DFT results

With WC, we obtain for Cu3Au-type HfRh3 (biaxially strained by -1.2% in the (001) plane) a density of states within about 0.2 eV of the Fermi level of 0.840 states/eV per atom and a mean Fermi velocity of 4.469 10⁵ m/s.
With PBE+D3(BJ), we obtain for hexagonal BaAlSi (P-6m2, hexagonal) a density of states within about 0.2 eV of the Fermi level of 0.471 states/eV per atom, a mean Fermi velocity of 4.853 10⁵ m/s, a shear modulus (Hill average) of 41.22 GPa, a Young's modulus (Hill average) of 97.89 GPa, an elastic constant C11 of 124.2 GPa and an elastic constant C12 of 32.93 GPa.
With DFT-PBE, we obtain for rhombohedral TiTaC2 (R-3m, rhombohedral) a density of states within about 0.2 eV of the Fermi level of 0.300 states/eV per atom and a mean Fermi velocity of 6.736 10⁵ m/s.
Calculations on cubic AuGa2 (Fm-3m, cubic) (P = 10 GPa) with DFT-PBE yield a density of states within about 0.2 eV of the Fermi level of 0.270 states/eV per atom and a mean Fermi velocity of 11.66 10⁵ m/s.
Calculations on trigonal TaNbGe (P3m1, trigonal) with DFT-PBEsol yield a density of states within about 0.2 eV of the Fermi level of 0.522 states/eV per atom, a mean Fermi velocity of 4.382 10⁵ m/s, a shear modulus (Hill average) of 38.46 GPa, a Young's modulus (Hill average) of 107.2 GPa, an elastic constant C11 of 210.9 GPa and an elastic constant C12 of 127.4 GPa.
With DFT-PBEsol, we obtain for a nanosheet of monoclinic W2MoReS8 (Pm, monoclinic) (number of layers: 2) a density of states within about 0.2 eV of the Fermi level of 0.444 states/eV per atom.
Calculations on sudburyite (PdSb) (P63/mmc) (+3% biaxial strain in the (0001) plane) with DFT-r2SCAN yield a density of states within about 0.2 eV of the Fermi level of 0.489 states/eV per atom, a mean Fermi velocity of 7.731 10⁵ m/s, a Drude plasma energy (mean over directions) of 6.731 eV, a Drude plasma energy (in the basal plane) of 6.865 eV, a Drude plasma energy (along c) of 6.455 eV and a resistivity times mean free path, ρλ (mean over directions) of 10.03 10⁻¹⁶ Ω m².
With MS2, we obtain for hexagonal MoSiC2 (P63mc, hexagonal) a density of states within about 0.2 eV of the Fermi level of 0.310 states/eV per atom.
Calculations on tetragonal Ti2HfC3 (I4/mmm, tetragonal) with DFT (LDA) yield a density of states within about 0.2 eV of the Fermi level of 0.139 states/eV per atom, a shear modulus (Hill average) of 191.8 GPa, a Young's modulus (Hill average) of 465.2 GPa, an elastic constant C11 of 521.1 GPa, an elastic constant C12 of 166.3 GPa and an elastic constant C13 of 118.2 GPa.
Calculations on cubic LiMgPdSn (F-43m, cubic) with LDA (VWN) yield a density of states within about 0.2 eV of the Fermi level of 0.270 states/eV per atom and a mean Fermi velocity of 9.765 10⁵ m/s.
With WC, we obtain for Ir (iridium) (sheared by +1.8% between the [001] and [110] axes) a density of states within about 0.2 eV of the Fermi level of 0.896 states/eV per atom, a mean Fermi velocity of 7.982 10⁵ m/s, a Drude plasma energy (mean over directions) of 10.78 eV and a resistivity times mean free path, ρλ (mean over directions) of 3.654 10⁻¹⁶ Ω m². In experiments on Ir (Fm-3m), the product of resistivity and mean free path is 3.8 10⁻¹⁶ Ω m² (film, 295 K, by Fuchs' model, Fuchs-Sondheimer fit of resistivity against thickness).
Calculations on trigonal TaV2CN2 (P3m1, trigonal) with DFT-PBE yield a density of states within about 0.2 eV of the Fermi level of 0.504 states/eV per atom.
Calculations on niccolite (nickel monoarsenide) with DFT-PBE yield a density of states within about 0.2 eV of the Fermi level of 0.599 states/eV per atom and a mean Fermi velocity of 5.262 10⁵ m/s.
Calculations on CaNiBN (P4/nmm) with DFT-PBEsol yield a density of states within about 0.2 eV of the Fermi level of 0.146 states/eV per atom.
Calculations on CaC2-type yttrium dicarbide (P = 6 GPa) with DFT-PBE yield a density of states within about 0.2 eV of the Fermi level of 0.251 states/eV per atom and a mean Fermi velocity of 9.506 10⁵ m/s.
Calculations on A15 Ta3Sb with PW91 yield a density of states within about 0.2 eV of the Fermi level of 0.349 states/eV per atom.